First-principles data

WIrO4 (space group Cmmm) by DFT (PBEsol) → enthalpy of formation -1.45 eV atom⁻¹
IrSeI (space group No. 12) by hybrid DFT (HSE06) → calculated band gap 1.57 eV
In2Te (space group No. 164) by r²SCAN+rVV10 → ρ_calc 5.75 g cm⁻³, energy relative to the most stable decomposition products 81 meV/atom, cohesive energy (E_coh) 2.81 eV atom⁻¹, N(E_F) 0.21 per eV per atom [observed: In2Te (phase not stated): density = 6.47 g/cm³]
ordered Ga0.5Al0.5Sb (space group No. 115) by DFT (PBEsol) → harmonic average of the effective mass of holes over crystal directions 0.092 mₑ, G_VRH 30.02 GPa, Hill-averaged Young's modulus 75.74 GPa, single-crystal elastic constant C11 98.38 GPa, single-crystal elastic constant C12 21.58 GPa
kotulskite (palladium monotelluride) by DFT (PBEsol) → electron-phonon resistivity at 300 K 21.8 μΩ·cm [observed: resistivity = 61.7 μΩ cm (NiAs-type hexagonal, single crystal, 300 K, four-probe resistivity)]
chalcopyrite TlCuS2 by DFT (PBE) → total magnetic moment per atom 0.00 Bohr magnetons per atom
MnTiBr5 (space group No. 12) by r²SCAN+U+rVV10 → V/N 28.2 Å³ per atom
TiAg2Al (space group No. 99) by DFT (PBEsol) → enthalpy of formation -0.17 eV atom⁻¹
hcp hafnium by PET-OMat-S (machine-learned potential) (remark: without LO-TO splitting) → highest-frequency Γ mode without LO–TO splitting 97 cm-1
ordered YSc0.5In0.5N2(11-20) surface (space group No. 166), film thickness 6.8 Å by DFT (PBE) → E_surf 1.81 J/m^2
TiW3O8 (space group No. 1) by DFT (r2SCAN) → enthalpy of formation -2.35 eV atom⁻¹
Li2RhGe (space group No. 216) by DFT (PBE) → enthalpy of formation -0.51 eV atom⁻¹